Ca2Ti6O11N2 in Cm, monoclinic | r²SCAN | K0 134 GPa
Na4Mn2O5 in Fddd | r2SCAN+U and HSE06 | ε_inf 3.53 | lattice contribution to the permittivity ε_latt 4.25 | refractive index n 1.88 | birefringence 0.317 | below-gap reflectance 0.093 | electronic polarizability 14.3 Å³ per formula unit
CrB4 in Immm, orthorhombic, +0.8% equibiaxial strain in (001) | PBEsol | V/N 7 Å³/atom; vs lab value: unstrained CrB4 (Immm): volume = 7.45 Å³/atom (diffraction)
SrCa3Pd8 in R3m | r²SCAN | unscreened intraband plasma energy 3.39 eV | ħω of the lowest plasmon 8.38 eV | negative of the ratio of the real to the imaginary part of the permittivity at 633 nm 0.45 | solar absorptivity of the opaque material 41 % | light transmittance τv of a 10 nm layer 30 % | bandwidth of hyperbolic dispersion 0.00 eV
Sr3CuFe2O8 in Pmmm, orthorhombic, (001)-oriented surface, outermost layer FeO2, subsurface Sr and, on the other side, outermost layer SrO, subsurface FeO2 | r²SCAN | surface energy averaged over both terminations 1.13 J m-2 | directionally averaged mean tensile surface stress f 2.8 N/m
Rh3B in Cmcm, orthorhombic | r²SCAN | CIELAB lightness L* 86 | colour parameter a* -1 | CIELAB b* 4 | C*ab 4
Li2Ti3Pd2AuInAl2 in Imm2 | B3LYP, of the electrons alone, at long wavelengths | birefringence 0.110 | refractive index n 4.837
MnRuZn2 in I4/mmm | r²SCAN | μ_0M_s 0.97 T | spin polarisation at the Fermi level 12 %
Zr3VRu4 in P4/mmm, tetragonal | r²SCAN | stiffness coefficient c11 347 GPa | stiffness coefficient c12 118 GPa | stiffness coefficient c13 128 GPa | stiffness coefficient c33 362 GPa | stiffness coefficient c44 71.3 GPa | stiffness coefficient c66 66.7 GPa
Ti2Nb3Mo4 in P-3m1 | r²SCAN | ε2 at 3 eV excluding the intraband (Drude) term 20 | ε2 at 5 eV excluding the intraband (Drude) term 16
CaHfS3 in Pnma, orthorhombic | r²SCAN | V/N 22 Å³/atom
CsCl-type FeSi | r2SCAN+SOC | electronic DOS in a window of about ±0.4 eV centered on the Fermi energy 0.493 states/eV per atom
CaAg2AlS4 in I-42m, neutral Ag vacancy, 32-atom cell | LDA | electronic DOS in a window of about ±0.4 eV centered on the Fermi energy 0.282 states/eV per atom
Mg5Au2Ga in Pbam, orthorhombic | r²SCAN | ε2 at 3 eV excluding the intraband (Drude) term 7.1 | ε2 at 5 eV excluding the intraband (Drude) term 2.7
TmRuSi in Pnma | r²SCAN | CIELAB lightness L* 74 | colour parameter a* 1 | CIELAB b* 2 | C*ab 3
VO2(M1) in P21/c, monoclinic | r2SCAN+U | NV (300 K) 1.1e+20 cm^-3 | energy offset ΔE to the next same-spin valence band 0.00 eV | magnitude of the VBM offset between spin channels 0.85 eV
Ti3MoC4 in I4/mmm | r²SCAN | spectral position of the reflectivity minimum 650 nm | dip reflectance 40 %
MgCdSi2As4 in I-4 | r²SCAN | energy separation between the two highest valence bands 0.15 eV
ScZrCo2 in P4/mmm | r²SCAN | average Sc Bader charge 1.46 e | average Zr Bader charge 1.36 e | average Co Bader charge -1.41 e
AgZn2GaS4 in I-42m, at 600 K | r²SCAN | κL 2.0 W/mK | lattice thermal conductivity κl in the absence of isotopic disorder 2.0 W/mK | lattice thermal conductivity at a grain size of 100 nm 1.4 W/mK | lattice thermal diffusivity αL 1.0 mm²/s | ρc_v 1.97 MJ/(m³ K) | heat-capacity-weighted phonon–phonon linewidth in per cent of frequency 4.1
fluorite-type PtSn2 in Fm-3m, (110) surface, 9.1 Å film | HSE12s+SOC | electronic DOS in a window of about ±0.2 eV centered on the Fermi energy 0.270 states/eV per atom
Sr2RhPdAl4 in Amm2, orthorhombic | r²SCAN | zz component of the Rh electric-field-gradient tensor in its principal axis system 8.38 ×10²¹ V/m² | quadrupole asymmetry parameter for rhodium 0.04 | zz component of the Pd electric-field-gradient tensor in its principal axis system 8.86 ×10²¹ V/m² | quadrupole asymmetry parameter for palladium 0.27 | magnitude of the Pd quadrupole coupling constant 141 MHz | highest ν_NQR(Pd) 41.8 MHz
InSbTe2 in R3m, at 300 K | r2SCAN+rVV10 | size of cubic forces relative to harmonic forces in per cent for classical thermal motion 26 | four-phonon share of heat-carrying phonon scattering in per cent 19 | percentage contribution of tunneling to thermal conductivity 17
Ag5SbS4 in Immm | r²SCAN | effective mass of electrons along the crystallographic a axis 0.16 m_e | me*[010] 0.36 m_e | c-axis electron effective mass 42 m_e
α-quartz GeO2 in P3121 | derived from AFQMC on cohesion (with the RPA's size correction) | correlation part of the cohesive energy 2.03 eV/atom
Mg2PbSiP4 in I-4 | DD-r2SCANH with spin-orbit coupling | calculated band gap Eg 1.6 eV
Li2PaSn3Se6 in C2/m | r2SCAN+rVV10 | calculated band gap Eg 0.8 eV
BaMg2 in P63/mmc, hexagonal, (0001)-oriented surface, outermost layer a half layer of Mg, subsurface Ba | r²SCAN | surface formation energy 0.6 J m-2
Ca2NiPtO6 in C2/m, monoclinic | HSE06 | calculated Eg (one spin channel) 3.56 eV
Pd2ZnAl8 in C2/m | r²SCAN | stiffness coefficient c46 -8.5 GPa
K5BrO6 in C2/m, monoclinic | r2SCAN shifted to the HSE06 gap | refractive index at 589 nm for light polarized at 9° to a 1.75 | index of refraction along b at a wavelength of 589 nm 1.76 | refractive index at 589 nm approximately along c* 1.77
Ag6Se2S in P42/mnm | r²SCAN | E_hull 92 meV atom⁻¹ | cohesive energy 2.84 eV/atom | crystallographic density Dx 6.63 g/cm^3